Task: estimate the DFT (PBEsol) result for the tantalum boride TaB2 [R-3m, No. 166].
Answer: lowest q = 0 optical phonon frequency ν_opt (minus sign if imaginary) 340.0 cm⁻¹, linear CTE α_avg (300 K) 4.353 ppm/K, CTE perpendicular to c at 300 K 4.441 ppm/K, linear expansion coefficient α_∥c at 300 K 4.175 ppm/K, average Grüneisen parameter at 300 K 1.210 and C_p at 300 K 53.04 J/(mol K)
As measured, TaB2 (AlB2 type, P6/mmm) has a heat capacity of 48.12 J/(mol K). As measured, TaB2 (P6/mmm) has a linear thermal expansion coefficient of 8.4 10⁻⁶/K (293 to 1923 K), a linear thermal expansion coefficient of 5.85 10⁻⁶/K (polycrystal, in the basal plane, 298 to 1023 K, high-temperature X-ray diffraction) and a linear thermal expansion coefficient of 7.14 10⁻⁶/K (along c, 300 to 1000 K, X-ray diffraction).

Q: What does PET-OMAD-S (machine-learned potential) give for ZrS2 [C2/m]?
A: The lowest q = 0 optical phonon frequency ν_opt (minus sign if imaginary) is 66.27 cm⁻¹, the linear CTE α_avg (300 K) is 9.620 ppm/K, the average Grüneisen parameter at 300 K is 0.770, the C_p at 300 K is 68.64 J/(mol K) and the standard entropy at 298.15 K is 91.35 J/(mol K).
In experiments on ZrS2 (P-3m1), the linear thermal expansion coefficient is 11.7 10⁻⁶/K (300 to 1273 K), the heat capacity is 68.8 J/(mol K) (298 K) and the standard entropy is 18.7 cal/(mol K) (298 K).